First-principles data

When PbO-type FeSe is calculated with r²SCAN+rVV10, the bulk elastic modulus is 29 GPa. In experiments on it, the bulk modulus is 30 GPa (tetragonal, high-pressure X-ray diffraction).

When an As_S center in tetragonal SrS2 (space group I4/mcm) is calculated with r²SCAN with HSE06 band edges, the spectral width of the emission at T = 300 K (e⁻ capture, initial q = 0) is 0.36 eV.

We ran r²SCAN+U on MnFeO3 (space group P-1) and found that its bulk elastic modulus is 189 GPa.

When monoclinic C4H4CdN6S4 (space group C2/c) is calculated with r²SCAN+rVV10, the shortest N–H bond length is 1.01 Å, the shortest C–N bond length is 1.31 Å, the shortest C–S bond length is 1.73 Å and the shortest Cd–N bond length is 2.30 Å.

We ran DFT-r2SCAN on tetragonal La2Rh3AuGa4 (space group P-4m2) and found that its number of electrons in occupied 5d states per Au atom is 9.5, its centroid of the occupied Au 5d PDOS (EF = 0) is -5.44 eV, its number of electrons in occupied 4s states per Ga atom is 1.2, its centroid of the occupied Ga 4s PDOS (EF = 0) is -6.84 eV, its number of electrons in occupied 4p states per Ga atom is 2.0 and its centroid of the occupied Ga 4p PDOS (EF = 0) is -3.00 eV.

We ran DFT-r2SCAN on hexagonal YTa7O19 (space group P-6c2) (remark: without LO-TO splitting) and found that its maximum zone-center phonon frequency (no LO-TO splitting) is 991 cm^-1.

When Dy3(SeO3)4F (space group P63mc) is calculated with DFT-r2SCAN, the formation energy from the elements is -2.2 eV per atom.

When La2InGa2 (space group P4/mbm) is calculated with DFT-r2SCAN, the formation energy from the elements is -0.7 eV per atom.